First-principles data

Task: estimate the DFT-r2SCAN result for SnAgPdHf [#216] (on the lattice of HfPdAgAl).
Answer: calculated E$_{g}$ 0.00 eV

Q: What does HSEsol give for carborundum [#156] (-1.5% biaxial strain in the (11-20) plane)?
A: The calculated E$_{g}$ is 2.39 eV.
In the lab, unstrained SiC (4H polytype, P63mc) shows a band gap of 3.26 eV.